LiSnO(OH) in Pmn21 by optB86b-vdW => calculated energy band gap 2.3 eV
rhombohedral NiO in R-3m, -1.5% isotropic strain within the (0001) plane by AM05+U => calculated energy band gap 2.9 eV; vs experiment: unstrained NiO (R-3m): band gap = 4.0 eV (powder, O K-edge x-ray emission and absorption)
orthorhombic TlCuTe in Pnma by hybrid DFT (HSE06) => calculated energy band gap 0.6 eV
tetragonal KLa2I5 in I4/mcm by r2SCAN+rVV10 => calculated energy band gap 0.4 eV